Computed values

hexagonal SrAuSn (#194) by r2SCAN meta-GGA => mean atomic volume 28.2 A^3/atom [experiment: SrAuSn (Pnma): volume = 25.91 Å³/atom (diffraction)]
LaYAuZn (P4mm), (110) surface, 5.1 Å film by DFT (PBEsol) (remark: doubtful) => near-Fermi-level density of states (DOS, window half-width ≈ 0.2 eV) 1.171 states/eV per atom
θ-Al2O3, F replacing O next to a vacant O site by r2SCAN meta-GGA (remark: at or just beyond a band edge in HSE06) => E(-1/-2) - E_VBM 6.05 eV
monoclinic Mn2Fe3Co2 (#8) by r2SCAN meta-GGA => near-Fermi-level density of states (DOS, window half-width ≈ 0.2 eV) 0.545 states/eV per atom, electron spin polarization in an energy window around EF -48.16 %, maximum site-projected spin moment 3.516 Bohr magnetons
monoclinic La2Zr2O7 (#12), Nb replacing Zr by r²SCAN with HSE06 band edges => zero-phonon line for hole capture in charge state 0 4.54 eV, Franck–Condon shift for hole capture at charge 0 1.17 eV, avg. phonon energy (h⁺ capture at q = 0) 77 meV, lower bound on the Huang–Rhys factor S for hole capture in charge state 0 15.1, vertical emission energy for radiative hole capture by the 0 state 3.37 eV
trigonal Ni6Rh3Sb7Te5 (#157), (0001) surface, slab: large by BEEF-vdW, on RPBE's structures => energy of adsorption Ead of carbon at the BEEF-vdW level 4.40 eV, BEEF-vdW adsorption energy of CH3 0.90 eV, carbon adsorption energy minus CH3 adsorption energy calculated with the BEEF-vdW functional 3.49 eV
AgVOF4 (P21/c), electrons by HSE06 + SOC (remark: The electrons are so heavy that they may hop rather than move in bands, which the calculation assumes) => peak thermoelectric power factor per relaxation time at 300 K 2.7 ×10¹⁰ W/(m K² s), peak thermoelectric power factor per relaxation time at 600 K 1.7 ×10¹⁰ W/(m K² s), peak thermoelectric power factor per relaxation time at 900 K 1.2 ×10¹⁰ W/(m K² s)
Ni(111) deposited on N-terminated TaN(11−21) (ε-TaN type) by r²SCAN+rVV10 => W_sep 3.18 J/m², work of adhesion (capped at twice the metal surface energy) 3.18 J/m², Young–Dupré contact angle 73.2 degrees, separation between the metal and substrate slabs 1.06 angstrom